DFT results

Calculations on α-Sr3(PO4)2 (space group R-3m) with an estimate of Ce³⁺'s light (PBEsol ΔSCF and a learned potential's force constants, scaled to measurement) yield an estimated Ce³⁺ 5d–4f photoluminescence (PL) energy of 4.33 eV.

With an estimate of Ce³⁺'s light (PBEsol ΔSCF and a learned potential's force constants, scaled to measurement), we obtain for ZnLa₂BaO₅ (space group I4/mcm, #140) an estimated Ce³⁺ 5d–4f photoluminescence (PL) energy of 2.39 eV.

Calculations on Y₂Si₃O₃N₄ melilite with an estimate of Ce³⁺'s light (r²SCAN+U ΔSCF and a learned potential's force constants, scaled to measurement) yield an estimated Ce³⁺ 5d–4f photoluminescence (PL) energy of 2.63 eV.

With an estimate of Ce³⁺'s light (PBEsol ΔSCF and a learned potential's force constants, scaled to measurement), we obtain for GdRbO₂ (space group R-3m, #166) an estimated Ce³⁺ 5d–4f photoluminescence (PL) energy of 2.09 eV.

With an estimate of Ce³⁺'s light (r²SCAN+U ΔSCF and a learned potential's force constants, scaled to measurement), we obtain for YLuCaO₄ (space group Pnma, #62) an estimated Ce³⁺ 5d–4f photoluminescence (PL) energy of 2.03 eV.